Calculated properties

Within r2SCAN meta-GGA, Mn4AuAl5 [P4/mmm] (remark: doubtful) is found to have an atomic volume of 14.0 Å^3/atom.
Within r²SCAN+U, triclinic FeNi3La4O12 [P-1, no. 2] is found to have an atomic volume of 11.6 Å^3/atom.
cubic Ga2Ni6Nd3 [Im-3m, no. 229] was studied in r2SCAN meta-GGA, where its atomic volume equals 16.6 Å^3/atom.
rhombohedral AlBa [R-3m, no. 166] was studied in optB86b-vdW, where its atomic volume equals 40.3 Å^3/atom.
Within PET-OMat-S (machine-learned potential), monoclinic Rh3CoAs4 [Pm, no. 6] is found to have an atomic volume of 15.4 Å^3/atom.
Within r2SCAN meta-GGA, orthorhombic VP3 [Imm2, no. 44] is found to have an atomic volume of 14.2 Å^3/atom.
Within r2SCAN meta-GGA, TaSn [P-3m1] is found to have an atomic volume of 26.5 Å^3/atom.
Within HSE06 hybrid DFT, NiPdAu2Sb8 [I4/mmm] is found to have an atomic volume of 24.5 Å^3/atom.
Within DFT (PBEsol), tetragonal Ni3Sc2Y [P4/mmm, no. 123] is found to have an atomic volume of 16.3 Å^3/atom.
Within r2SCAN meta-GGA, cubic ReCr2 [Fd-3m, no. 227] is found to have an atomic volume of 12.4 Å^3/atom.
Within r²SCAN+rVV10, tetragonal Y10CsO10 [I4/mmm, no. 139] is found to have an atomic volume of 23.5 Å^3/atom.
Within TM, rhombohedral AcNaTe2 [R-3m, no. 166] is found to have an atomic volume of 35.5 Å^3/atom.
monoclinic V2Ag2O7 [C2/m, no. 12] was studied in r2SCAN meta-GGA, where its atomic volume equals 13.7 Å^3/atom.
CoSn4 [P4/nbm] was studied in HSE06 hybrid DFT, where its atomic volume equals 21.7 Å^3/atom.
MoN2 [P-6m2] (+0.75% biaxial strain in the (0001) plane) was studied in r2SCAN meta-GGA, where its atomic volume equals 9.6 Å^3/atom.
Within r²SCAN-L, Hf4Si2CN [P-3m1] is found to have an atomic volume of 15.1 Å^3/atom.
Within HSE06 hybrid DFT, tetragonal Zn5RuSc [P4/mmm, no. 123] (-2.4% biaxial strain in the (001) plane) is found to have an atomic volume of 16.9 Å^3/atom.
In experiments on GeO2 (P42/mnm), the volume is 9.26 Å³/atom (diffraction). rutile GeO2 [P42/mnm, no. 136] was studied in HSE12s, where its atomic volume equals 9.1 Å^3/atom.
When TbB4 (P4/mbm) is measured, the volume is 10.25 Å³/atom (diffraction). tetragonal TbB4 [P4/mbm, no. 127] was studied in r²SCAN+D3, where its atomic volume equals 10.1 Å^3/atom.
Within MS-PBEl, triclinic AlPS3Se [P1, no. 1] is found to have an atomic volume of 25.3 Å^3/atom.
Experimentally, CrK2O4 (Pnma) has a volume of 16.84 Å³/atom (diffraction). Within PBE0, orthorhombic CrK2O4 [Pnma, no. 62] is found to have an atomic volume of 17.1 Å^3/atom.
monoclinic MnS6F2 [C2/m, no. 12] (-2.4% biaxial strain in the (010) plane) was studied in r²SCAN+rVV10, where its atomic volume equals 17.9 Å^3/atom.
triclinic InHgCuTe2S [P1, no. 1] was studied in MACE-MPA-0 (machine-learned potential), where its atomic volume equals 29.9 Å^3/atom.
monoclinic La4S2TeSeH4 [C2/m, no. 12] was studied in DFT (PBEsol), where its atomic volume equals 18.8 Å^3/atom.